Computed values

Compound; Symmetry; Case; Functional; Remark; Result; observed
orthorhombic strontium zinc germanide Sr3Zn2Ge3; Cmcm; -; r2SCAN meta-GGA; -; ρλ product along the least favorable axis 571 ×10⁻¹⁶ Ω m²; -
monoclinic zinc molybdenum oxide ZnMoO4; C2/c; -; rVV10; -; electron band mass 3.54 mₑ; -
orthorhombic lead tin titanium oxide Pb2SnTi3O9; Cmmm; -; GW (G₀W₀@r²SCAN); -; "optical absorption threshold at 10 per micron 4.058 eV; spectral reflectance at 589 nm 21.18 %; n at 589 nm 2.705; extinction coefficient k at 589 nm 0.000; n at 193 nm 2.714; extinction coefficient k at 193 nm 1.753"; -
triclinic bismuth copper fluoride Bi2CuF11; P-1; -; HSE06 hybrid DFT; -; calculated band gap E_g 0.00 eV; -
triclinic Cu6OF11; P1; -; r2SCAN meta-GGA; -; "effective valence band density of states (300 K) 2.2e+20 cm⁻³; valence-band separation E_v1 − E_v2 within the VBM spin channel 0.12 eV; energy spacing ΔE between the α- and β-spin valence-band tops 0.08 eV"; -
orthorhombic BaGa2B2O7; Cmcm; -; r2SCAN meta-GGA; -; "dimensionless Fröhlich coupling strength for electrons 2.36; electron polaron binding energy 130 meV; effective mass of the electron polaron 0.70 mₑ; mean LO phonon frequency ω_LO 53 meV"; -
LiEuF4; I41/a; -; HSE06 hybrid DFT; -; calculated band gap E_g 5.43 eV; -
tetragonal Cu-Zn-Al compound Cu4Zn3Al; I4/mmm; -; r2SCAN meta-GGA; -; "unscreened Drude plasma energy 8.81 eV; lowest bare plasma energy over all polarisations 8.58 eV; ħω of the lowest plasmon 14.23 eV; LSPR quality factor −ε′/ε″ (λ = 633 nm) 1.4; α_s (opaque sample) 23 %; visible light transmittance of a 10 nm film 40 %"; -
cubic hafnium cobalt boride HfCo3B; Pm-3m; -; r2SCAN meta-GGA; -; "plasma frequency 1.40 eV; root-mean-square Fermi velocity 1.69 ×10⁵ m/s; resistivity–mean free path product (ρλ) 51.6 ×10⁻¹⁶ Ω m²"; -
monoclinic copper cobalt oxide CuCo2O4; Cm; -; r2SCAN meta-GGA; -; asymptotic Curie temperature -143 K; -
cubic Cs4Zn6Ga4SnBi12; I-43m; temperature: 600, bands: hse06; Boltzmann transport with scattering in proportion to the density of states (r²SCAN's bands fitted to HSE06's, with spin-orbit coupling); -; S (undoped, T = 600 K, τ⁻¹ ∝ DOS) 209 μV K⁻¹; -
trigonal potassium lithium mercury fluoride K3LiHg2F9; P-3m1; -; r2SCAN meta-GGA; -; "plasma frequency 0.89 eV; root-mean-square Fermi velocity 1.82 ×10⁵ m/s; resistivity–mean free path product (ρλ) 121 ×10⁻¹⁶ Ω m²; minimum plasma energy ħω_p 0.53 eV; Drude plasma energy (maximum over directions) 1.02 eV; ρλ along the most favorable axis 94.2 ×10⁻¹⁶ Ω m²"; -
rhombohedral calcium platinum oxide Ca2Pt3O8; R-3m; -; r2SCAN meta-GGA; -; heat of formation -1.54 eV/atom; -
C5H6N3NaO7; P21/m; -; r²SCAN+rVV10; -; stiffness coefficient c46 -9.3 GPa; -
hexagonal barium silver antimonide BaAgSb; P63/mmc; holes; HSE06 + spin-orbit coupling; -; "300 K Seebeck coefficient when doped to 1e+18 carriers per cubic centimeter 238 μV K⁻¹; 300 K Seebeck coefficient when doped to 1e+19 carriers per cubic centimeter 88 μV K⁻¹; 300 K Seebeck coefficient when doped to 1e+20 carriers per cubic centimeter 39 μV K⁻¹"; -
monoclinic barium praseodymium ruthenium oxide Ba2PrRuO6; C2/m; -; r²SCAN and HSE06; -; "ν of the strongest IR band 508 cm-1; highest infrared intensity among the vibrational modes 2673 km/mol; total infrared intensity 13657 km/mol; maximum polar LO phonon wavenumber 709 cm-1"; -
tetragonal Na2TlGaPo4; I-4; -; HSE06+D3; without spin-orbit coupling; calculated band gap E_g 0.70 eV; -
monoclinic lithium manganese plutonium selenide Li3Mn2PuSe6; C2/m; -; HSE06 hybrid DFT; -; calculated band gap E_g 0.00 eV; -
trigonal MgSb2O6; P-31m; -; HSE06 hybrid DFT; -; calculated band gap E_g 4.36 eV; MgSb2O6 (P42/mnm): band gap = 4.05 eV (powder, UV-vis diffuse reflectance)
tetragonal ordered Ga2Si0.5Ge0.5Se; I-4; -; r²SCAN+D3(BJ); doubtful; "average high-frequency dielectric constant 11.45; zero-frequency electronic refractive index (directional average) 3.384"; -
La2Au2Zn15; R-3m; -; r2SCAN meta-GGA; -; DOS at the Fermi level 0.34 per eV per atom; -
Mn5(AsO4)3Cl; P63/m; -; r²SCAN+U; -; "energy above hull (E_hull) 3 meV/atom; density 4.56 g/cc"; -
TaNb2Ga2; P4/mbm; spin-orbit: if heavy; the Boltzmann equation for a metal (on r²SCAN's electron-phonon coupling, with PBEsol's spin-orbit correction); -; "ρ_ph(300 K) 19.91 μΩ·cm; lowest principal value of ρ_e-ph at 300 K from r2SCAN with any correction for spin-orbit interaction 11.82 μΩ·cm; resistivity anisotropy ρ_max/ρ_min (r2SCAN, with any spin-orbit correction) 2.56; r2SCAN electron mean free path at 300 K, including any spin-orbit correction 10.2 nm; τ_Drude (300 K, r2SCAN, SOC-corrected where applicable) 18.7 fs; electrical resistivity of a square nanowire 8 nm wide at 300 K (r2SCAN, with any SOC correction) 22.6 μΩ·cm"; -
triclinic rubidium bismuth chloride RbBiCl14; P1; -; r²SCAN+rVV10; -; "in-plane electron effective mass 16 mₑ; density-of-states mass of conduction electrons 13 mₑ; N_C (300 K) 1.2e+21 cm⁻³; energy separation to the next conduction band 0.12 eV; m_h* 8.0 mₑ; hole eff. mass (in-plane) 9.3 mₑ"; -